First-principles data

DFT (r2SCAN) gives Co1 Mn2 Ru1 [Imm2] a theoretical band gap of 0.00 eV. hybrid DFT (HSE06) gives Ga3 N3 Y2 Zr4 [C2/c] a theoretical band gap of 0.00 eV. hybrid DFT (HSE06) predicts that Ce1 Na1 Pu2 Se4 [P2/m] has a theoretical band gap of 0.00 eV. OFR2 gives Al1 N2 Sc1 [P3m1] (-0.75% [11-20] uniaxial strain) a theoretical band gap of 3.27 eV. hybrid DFT (HSE06) predicts that lithium thioindate [P-4m2] has a theoretical band gap of 3.00 eV. Measurements on LiInS2 (orthorhombic, Pna21) find a band gap of 3.57 eV. hybrid DFT (HSE06) predicts that alpha-FASnI3 [Amm2] has a theoretical band gap of 1.06 eV. hybrid DFT (HSE06) predicts that C49 zirconium disilicide (100) (9.2 Å thick layer) has a theoretical band gap of 0.00 eV. Measurements on bulk ZrSi2 (Cmcm) find a band gap of 0 eV (metallic, no gap). hybrid DFT (HSE06) gives Ge1 Hg1 Sb2 [I-42d] a theoretical band gap of 0.00 eV. DFT (r2SCAN) predicts that Sr2PdZn3Ga4 [P-4m2] has a theoretical band gap of 0.00 eV. DD-r²SCANH with spin-orbit coupling predicts that Cd1 Mg3 Te4 [P-43m] has a theoretical band gap of 3.09 eV. When Cd1 Mg3 Te4 (alloy, F-43m) is measured, the band gap is 2.8 eV (film). hybrid DFT (HSE06) gives Cs2 Pt3 Se4 [Fmmm] a theoretical band gap of 2.22 eV. hybrid DFT (HSE06) gives ilmenite sodium antimonate [R-3] a theoretical band gap of 4.69 eV. In the lab, it shows a band gap of 3.6 eV (ilmenite).